Formula	Space group	Case	Functional	Remark	Result	experimental value
La6Ge3TeSe2	C2/m	-	r2SCAN+rVV10	-	nearest neighbours (La–Ge) 3.03 Å; nearest neighbours (La–Se) 3.16 Å; nearest neighbours (La–Te) 3.24 Å	-
Bi2Se3	P31c, #159	(10-10)-plane biaxial strain: +2%, cell clamped out of plane	hybrid DFT (HSE06)	-	computed band gap 1.55 eV	unstrained Bi2Se3 (tetradymite, R-3m): band gap = 0.27 eV (298 K)
In2Ga2PSb3	P3m1, #156	-	DFT (PBEsol)	-	lowest optical phonon at the zone centre (negative if imaginary) 26.10 cm⁻¹	-
AlGaAs2 (112) [zincblende (110)] covered by BeTe (110), coincidence cell 2	-	-	r2SCAN+rVV10 with dielectric-dependent hybrid r2SCAN band edges	not checked against measurements	valence offset (film less substrate) -0.11 eV; conduction offset (film less substrate) 0.76 eV	-
HfNbSi	Ima2, #46	-	r2SCAN+SOC	-	density of states within about 0.4 eV of the Fermi level 0.527 states/eV per atom	-
Tl3BiNp2O9	P-3m1, #164	-	DFT (r2SCAN)	-	electron density of states mass 7.8 m_e; effective density of conduction states at 300 K 5.5e+20 per cm³; distance to the next conduction band of its spin 0.00 eV; hole mass 2.2 m_e; hole density of states mass 2.5 m_e; effective density of valence states at 300 K 1e+20 per cm³	-
InGaZnO4	P2/m, #10	defect pair of substitutional Li on the Zn site and substitutional Li on the Zn site, atomically ordered alloy	hybrid DFT (HSE06)	the host may rearrange around Li_Zn–Li_Zn(0)	binding energy (positive if they attract) (Li_Zn(0) + Li_Zn(0) → Li_Zn–Li_Zn(0)) 0.32 eV	-
SbP2O6	Cmcm, #63	121Sb Mössbauer resonance	DFT (r2SCAN)	-	isomer shift against InSb (Sb) -8.33 mm/s; quadrupole coupling (Sb) 28.77 mm/s; field gradient Vzz (Sb) -65.6 ×10²¹ V/m²; field gradient's asymmetry (Sb) 0.24	-
Pd4Sn3	I4/mmm, #139	-	DFT (r2SCAN)	-	absorption of a small sphere in water (400 to 700 nm) 22 μm²/μm³; absorption of a small sphere in water (700 to 1350 nm) 3.7 μm²/μm³	-
Rh2CuSn	P4/mmm	-	DFT (r2SCAN)	-	mean distance to the nearest neighbour 2.671 Å; lattice constant a 4.294 Å; lattice constant c 3.178 Å; mean distance from the Rh site to its 12 nearest neighbours 2.793 Å	-
YInO3	R-3c	-	DFT (r2SCAN)	-	energy above hull 161 meV/atom; cohesive energy 5.71 eV/atom; density 6.32 g/cm³	-
SrCrO(AsO4)	C2/c	-	r2SCAN+U	-	largest spin moment within a sphere 2.28 μB; best other order less best altermagnet -1.5 meV per magnetic atom	-
O'3-NaNiO2	C2/m	-	PBE, Reuss's bound, as under hydrostatic pressure	-	bulk modulus 103 GPa	bulk modulus = 119.6 GPa (monoclinic Jahn-Teller distorted layered, 290 K, high-pressure neutron powder diffraction)
hexagonal WSi2	P6222	(10-11) surface	r2SCAN+rVV10	may be polar	surface energy 2.32 J/m²	-
Hf2ZrIr3	Cmmm, #65	-	DFT (r2SCAN)	-	states at the Fermi level per eV per atom of its element (Hf 5d) 0.49; states at the Fermi level per eV per atom of its element (Zr 4d) 0.96; states at the Fermi level per eV per atom of its element (Ir 5d) 0.45	-
(010)-oriented FeGeOS surface	P2_12_12_1, #19	3.6 Å thick	DFT (PBEsol)	-	surface energy 0.40 J/m²	-